Computed values

At the DD-RSH-CAM level, Al_Be in BeCdS2 (Pna2_1) shows an ε(+/−) − E_v of 3.92 eV and an E_c − ε(+/−) of 0.23 eV. According to r2SCAN, SnPdPt2(100) surface (P4/mmm) (outermost layer half a layer of PtPd, subsurface PtSn) has a work function of 4.83 eV. According to PBEsol, CaSiTeO6 (P-6c2) has a B_0 of 123 GPa. At the r2SCAN level, RhFeTi2 (P4/mmm) shows a Ti 3d contribution to N(E_F) in states per eV per Ti atom of 0.65, a Fe 3d contribution to N(E_F) in states per eV per Fe atom of 0.46 and a Rh 4d contribution to N(E_F) in states per eV per Rh atom of 0.45. At the r2SCAN level, Li3Cu2Ge2 (R-3m) shows a Cu–Ge nearest-neighbor distance of 2.45 Å, a Li–Cu nearest-neighbor distance of 2.55 Å and a Li–Li nearest-neighbor distance of 2.60 Å. At the r2SCAN level, AgHgPS4 (Pc) shows a static dielectric constant of 13.2. At the r2SCAN level, NbFeGe2 (Pmmn) (spins parallel) shows a largest on-site spin moment of 2.830 Bohr magnetons. At the r2SCAN level, Mg4Au3 (R-3m) shows a reflectivity (450 nm) of 75 %, a reflectivity (550 nm) of 73 %, a reflectivity (633 nm) of 72 % and a reflectivity (650 nm) of 73 %. At the r2SCAN+rVV10 level, delta-germanium disulphide (at 300 K) shows a 3rd-order/2nd-order force ratio in percent for thermal displacements with classical statistics of 16, a four-phonon percentage of the total scattering rate of heat-carrying phonons of 10 and a percentage contribution of tunneling to thermal conductivity of 11. At the HSE06 + SOC level, Sn2Sb2Te4S (P-3m1) shows an intrinsic carrier concentration n_i at room temperature of 6.5e+16 cm⁻³, an intrinsic carrier concentration n_i at T = 600 K of 1.1e+18 cm⁻³ and an intrinsic carrier concentration n_i at T = 900 K of 6.5e+18 cm⁻³. According to strained cells' levels (r2SCAN, without spin-orbit coupling), Ca2P2Se6 (P21/c) has a DP constant for holes of 0.8 eV. At the r2SCAN+rVV10 level, K2Cu5Te5 (Cmcm) shows a mean atomic volume of 25.1 Å³/atom. At the r2SCAN level, amorphous Fe45B29W14Mn12 (remark: a learned potential made the glass) shows a harmonic heat capacity at 100 K of 0.171 J g⁻¹ K⁻¹, a harmonic heat capacity at 150 K of 0.243 J g⁻¹ K⁻¹, a harmonic heat capacity at 200 K of 0.289 J g⁻¹ K⁻¹, a harmonic heat capacity at 250 K of 0.320 J g⁻¹ K⁻¹, a harmonic heat capacity at room temperature of 0.341 J g⁻¹ K⁻¹ and a harmonic heat capacity at 400 K of 0.366 J g⁻¹ K⁻¹. At the LDA level, Al4V5 (I4/mmm) shows a calculated E_g of 0.00 eV. At the r2SCAN+D3(BJ) level, ReO3-type scandium(III) fluoride shows a lowest zone-center optical phonon frequency (negative if imaginary) of 131.6 cm⁻¹, a mean electronic dielectric constant ε_∞ of 2.123, a polarization-averaged long-wavelength refractive index of 1.457 and a n_e − n_o of 0.000. Experiment gives ScF3 (Pm-3m) a refractive index of 1.4 (single crystal, refractometry at 589 nm). According to r2SCAN+rVV10, PdAgSbTe3 (Pnma) has an electric field gradient V_zz at Ag of 6.63 ×10²¹ V/m², an asymmetry parameter η of the Ag EFG tensor of 0.09, an electric field gradient V_zz at Pd of 3.02 ×10²¹ V/m², an asymmetry parameter η of the Pd EFG tensor of 0.57, a magnitude of C_Q(Pd) of 48.2 MHz and a highest nuclear quadrupole resonance frequency of palladium of 13.7 MHz. According to r2SCAN, Ir2EuP2 (P3_221) has an electron DOS effective mass of 4.0 m_e, a 300 K effective density of conduction-band states N_C of 2e+20 cm⁻³, an energy distance to the next-lowest conduction band with the same spin orientation of 0.03 eV, an effective mass of a hole (m*_h) of 18 m_e, a hole density-of-states effective mass of 15 m_e and a VB effective density of states at room temperature of 1.5e+21 cm⁻³. At the r2SCAN level, MnSiN2 (Pna21) shows a Néel temperature T_N of 529 K, a magnetic transition temperature (MFA) of 891 K, a θ_CW of -1090 K, a bandwidth of spin-wave excitations of 99 meV and a maximum spin wave speed c_max of 33 km/s. Measurements on MnSiN2 (Pna21) find a Néel temperature of 443 K (by magnetic susceptibility, on a polycrystal). At the r2SCAN + SOC level, holes in CdS (R3m) shows a 300 K Seebeck coefficient when doped to 1e+18 carriers per cubic centimeter of 585 μV/K, a 300 K Seebeck coefficient when doped to 1e+19 carriers per cubic centimeter of 389 μV/K, a 300 K Seebeck coefficient when doped to 1e+20 carriers per cubic centimeter of 206 μV/K and a 300 K Seebeck coefficient when doped to 1e+21 carriers per cubic centimeter of 65 μV/K. According to r2SCAN, In3CuAg8 (P3m1) has a lattice parameter along the a axis of 3.008 Å, a c-axis lattice parameter of 28.81 Å, a crystallographic density D_x of 9.349 g/cm^3 and a mean NN distance of 2.855 Å. At the r2SCAN+U level, CoMgP4O12 (C2/c) (at 300 K) shows a frequency below which phonons contribute 50% of κ_L of 67 cm⁻¹. At the r2SCAN level, BiRhSm (Pnma) shows a plasma energy of 3.41 eV, an rms electron group velocity at E_F of 4.36 ×10⁵ m/s, a bulk resistivity × electron mean free path of 19.4 ×10⁻¹⁶ Ω m², a smallest intraband plasma frequency of 2.94 eV, a plasma frequency along the direction where it is highest of 3.97 eV and a figure of merit ρλ along the optimal transport axis of 14.1 ×10⁻¹⁶ Ω m². At the r2SCAN level, SrSF (Cmce) (at 300 K) shows a frequency below which phonons contribute 50% of κ_L of 55 cm⁻¹ and a frequency below which phonons contribute 90% of κ_L of 156 cm⁻¹. At the r2SCAN level, hexagonal gadolinium indate (remark: the magnetic order is undecided) shows a site magnetic moment (max.) of 6.87 Bohr magnetons, a volume magnetization μ_0M of 0.38 T and an E(lowest non-FM order) − E(FM) of -3 meV per magnetic atom.